Simulation summary

- CuNiMn2Sb2 (space group R3m, no. 160): r2SCAN meta-GGA volume magnetization μ0M 0.98 T, spin polarisation P(EF) 99 %
- Sc2Ca2Si2O (space group I4/mmm, no. 139), electron carriers: r2SCAN + spin-orbit coupling (remark: The undoped crystal's own electrons and holes change the coefficient by 10 μV/K or more up to 10²⁰ per cm³ at 300 K, up to 10²¹ at 600 K and up to 10²¹ at 900 K, and the second set's often at heavier doping and lower temperature too. Those values hang on the overlap, and on giving electrons and holes the same relaxation time. r2SCAN can close a real gap) maximum PF/τ at room temperature 2.7 ×10¹⁰ W/(m K² s), maximum PF/τ at 600 K 4.4 ×10¹⁰ W/(m K² s), maximum PF/τ at 900 K 5.8 ×10¹⁰ W/(m K² s)
- Pd2In3 (space group P-3m1), Ti substituting for In (11-fold site), 16.7% Ti: DFT-LDA density of states N(E) averaged over approximately EF ± 0.4 eV 0.455 states/eV per atom
- CrCa2SbO6 (space group C2/m, no. 12): MACE-MPA-0+D3(BJ) (machine-learned potential) atomic volume 11.8 Å³/atom
- cubic AlN (space group F-43m, no. 216), vanadium dopant on an aluminum site: HSE06 hybrid DFT (1+/2+) double donor level above the valence band 1.47 eV, (1+/2+) double donor level below the conduction band 3.08 eV, (0/1+) donor level above the valence band 2.44 eV, (0/1+) donor level below the conduction band 2.12 eV
- GaScMg (space group P-62m, no. 189): r2SCAN+D3(BJ)-ATM atomic volume 19.6 Å³/atom
- GaInAl2AsSb3 (space group Amm2, no. 38), on the lattice of Al2InGaPSb3: DFT (PBEsol) theoretical electronic band gap 0.00 eV
- Ruddlesden-Popper Al2La2SrO7, point defect Sr_La, in the growth that favours it most: r2SCAN with HSE06 band edges (remark: further charges may be stable) energy of formation for net charge +1 with the electron chemical potential at the VBM 1.51 eV, energy of formation for net charge 0 with the electron chemical potential at the VBM 1.00 eV, energy of formation for net charge -1 with the electron chemical potential at the VBM 1.74 eV
- Au5Zn4Ge (space group P4/mmm), at 8 GPa: DFT (PBEsol) volumetric strain -5.098 %
- ordered BaTe0.5S0.5 (space group Pmmn, no. 59): r2SCAN+rVV10 energy offset between the first and second valence bands 0.00 eV
- AuRuBa2N (space group P4/mmm, no. 123), 99Ru Mössbauer spectrum: r2SCAN+rVV10 chemical isomer shift of Ru relative to ruthenium metal 0.09 mm/s, quadrupolar coupling constant at the Ru nucleus -1.82 mm/s, electric field gradient Vzz at Ru -23.5 ×10²¹ V/m², Ru quadrupolar asymmetry parameter ηQ 0.00
- RhPtTe2 (space group Amm2, no. 38): r2SCAN meta-GGA imaginary part of the interband dielectric function at 0.5 eV 58, imaginary part of the interband dielectric function at 0.75 eV 37, imaginary part of the interband dielectric function at 1 eV 26, imaginary part of the interband dielectric function at 1.25 eV 28, imaginary part of the interband dielectric function at 1.5 eV 19, imaginary part of the interband dielectric function at 2 eV 18
- CuCs2Cl4 (space group Pnma, no. 62): r2SCAN+rVV10 net magnetization 0.07 μ_B/atom; vs observed: CuCs2Cl4 (tetragonal layered, I4/mmm): saturation moment per atom 0.1557 μB (in the basal plane, 2 K, SQUID magnetization)
- Pu3ICl7 (space group P3m1, no. 156): r2SCAN+rVV10 theoretical electronic band gap 0.00 eV
- Sr2Mg3AlSn4 (space group P-4m2): r2SCAN meta-GGA average QTAIM charge of Sr 1.40 e, average QTAIM charge of Mg 1.46 e, average QTAIM charge of Al 0.63 e, average QTAIM charge of Sn -1.95 e
- RhMoTiHf (space group F-43m, no. 216): r2SCAN meta-GGA reflectance at 450 nm 60 %, reflectance at 550 nm 53 %, reflectance at 633 nm 55 %, reflectance at 650 nm 56 %
- ZnAuBa (space group P-6m2, no. 187): r2SCAN meta-GGA density of states at the Fermi level with spin-orbit coupling 0.62 per eV per atom
- Cu3Sr6P5 (space group P4_2mc, no. 105): r2SCAN+rVV10 atomic volume 28.9 Å³/atom
- ZnSr2SbAs (space group P2_1/m, no. 11): r2SCAN+rVV10 shifted to the HSE06 gap 589 nm refractive index for polarization 4° off the c-axis 3.47, refractive index at 589 nm nearly parallel to a* 4.25, index of refraction for b-polarized light (589 nm) 4.39
- Ca2AuGa5 (space group Cmcm): r2SCAN meta-GGA Drude plasma frequency 3.83 eV, RMS Fermi velocity 5.89 ×10⁵ m/s, ρ0 × λ 21.1 ×10⁻¹⁶ Ω m², lowest plasma frequency ωp 2.90 eV, plasma frequency along the direction where it is highest 4.62 eV, ρλ along the most favorable axis 14.5 ×10⁻¹⁶ Ω m²
- HgCs2AsBr6 (space group Fm-3m, no. 225): r2SCAN+rVV10 net magnetization 0.00 μ_B/atom
- C22H22CoN4O6 (space group P-1, no. 2): r2SCAN+rVV10 effective electron mass at 3° to the [101] direction 2.9 m_e, effective electron mass at 19° to the [10−1] direction 31 m_e
- TiV (space group Imma): PET-OMat-S (machine-learned potential) atomic volume 15.3 Å³/atom
- Sc10Se19 (space group P4_2/n, no. 86), (111) facet: the study of adsorption in HSE06 (starting from r2SCAN+rVV10's structures) O adsorption energy (HSE06) 0.00 eV, S adsorption energy (HSE06) 0.33 eV, HSE06 adsorption energy of O relative to that of S -0.32 eV